Computed values

Within r2SCAN+rVV10, BeO2H2(001) (P2_12_12_1) grown on BeO(11-20) (P6_3mc) is found to have a separation work of 1.53 J m⁻², a shortest nearest-neighbour distance across the interface of 1.64 angstrom and an interface dipole (ID) of 0.517 eV.

Li2RaGeSe4 (space group No. 121) (-1.6% uniaxial strain along [100]) was studied in r2SCAN meta-GGA, where its calculated band-gap energy equals 1.87 eV.

Ti3S5Te (space group No. 157) was studied in vdW-DF-cx, where its ΔH_f equals -1.41 eV/atom.

Within r2SCAN meta-GGA, tin substituting for antimony (SnSb) (next to 4 Al) in In2Al3As3Sb2 (space group No. 44) (1 in 10) is found to have a substitution energy of 1.54 eV.

Within HSE06+D3, (SF3)(BF4) (space group No. 144) is found to have a V/N of 15.7 Å³ per atom. Experimentally, (SF3)(BF4) (Pnma) has a volume of 13.77 Å³/atom (diffraction).

Mo2GaN (space group No. 194) was studied in GGA-PBEsol, where its V/N equals 12.5 Å³ per atom.

Within GW (G0W0 from r2SCAN), In2MoSbO8 (space group Cmmm) is found to have a calculated band-gap energy of 2.48 eV.

Within r2SCAN+rVV10, the (11-1) face of Nb3W2Si3C (space group No. 12) is found to have a surface energy σ of 2.63 J m⁻².

MnBe4Al (space group No. 187) was studied in r2SCAN meta-GGA, where its ΔH_f equals -0.18 eV/atom.

Ag2HgSiTe3Se (space group Cm) was studied in r2SCAN+rVV10, where its electron effective mass along [010] equals 0.10 mₑ, its effective mass of electrons at an angle of 16° to the crystallographic c axis equals 0.24 mₑ and its electron eff. mass (16° off the (100) normal) equals 0.26 mₑ.

Pt7Al2Sn (space group No. 139) was studied in r2SCAN meta-GGA (remark: metallic, and in good metals electrons carry most of the heat), where its Pugh's ductility index (B/G) equals 3.26, its longitudinal wave speed c_L equals 4.22 km s⁻¹, its S-wave velocity V_S equals 1.97 km s⁻¹, its v_m equals 2.22 km s⁻¹, its T_D equals 261 K and its minimum lattice thermal conductivity equals 0.71 W m⁻¹ K⁻¹.

Within HSE06 hybrid DFT, Rb3NaMn2O8 (space group No. 164) is found to have a largest magnitude of the magnetisation integrated over one Mn-centred atomic sphere of 0.80 Bohr magnetons.

Within PBEsol + SOC, Sr2IrPt3Al4 (space group P-4m2) is found to have a room-temperature resistivity of 28.0 μΩ·cm.

Within r2SCAN meta-GGA, Ca2Pt (space group P-62m) is found to have an interband ε_2 at 0.5 eV of 41, an interband ε_2 at 0.75 eV of 37, an interband ε_2 at 1 eV of 39, an interband ε_2 at 1.25 eV of 33, an interband ε_2 at 1.5 eV of 24 and an interband ε_2 at 2 eV of 12.

Within r2SCAN meta-GGA, Sc8RuCu2 (space group No. 12) is found to have a real dielectric function ε_1(633 nm) of 2.2 and an imaginary part of the dielectric constant at a wavelength of 633 nm of 19.

Within r2SCAN+rVV10, Sn3Se4TeS (space group No. 8) (on the lattice of Pt3Se4TeS) is found to have a lowest optical phonon frequency at Γ (imaginary shown as negative) of 10.83 cm^-1.

LuCuO3 (space group No. 62) was studied in r2SCAN+U, where its V/N equals 10.9 Å³ per atom.

NaBa3SbO6 (space group No. 167) was studied in r2SCAN meta-GGA, where its bulk modulus equals 90 GPa.

Sc3IrIn2Al3 (space group No. 189) was studied in r2SCAN meta-GGA, where its ΔH_f equals -0.71 eV/atom.

Within r2SCAN meta-GGA, EuAgP (space group No. 194) is found to have a magnetic moment of 2.33 μ_B/atom.

Ca3LaGe2 (space group No. 26) was studied in r2SCAN meta-GGA, where its ΔH_f equals -0.69 eV/atom.

Cu2CdSnSe4 (space group Fmm2) was studied in r2SCAN meta-GGA, where its mass density equals 5.691 g/cm3 and its avg. NN distance r_NN equals 2.472 angstrom. Experiment gives Cu2CdSnSe4 (tetragonal, I-42m) a density of 5.77 g/cm³.

The (01-12) face of TiBr2 (space group No. 164) (outermost layer Br, subsurface Ti, from the bulk band edges) was studied in r2SCAN+U+rVV10, where its surface electron affinity equals 2.87 eV.

Within HSE06 hybrid DFT, Cs3RhF6 (space group No. 148) is found to have a unit-cell edge length a of 6.869 angstrom, a cell length c of 15.96 angstrom, a mass density of 4.702 g/cm3 and an avg. NN distance r_NN of 2.288 angstrom.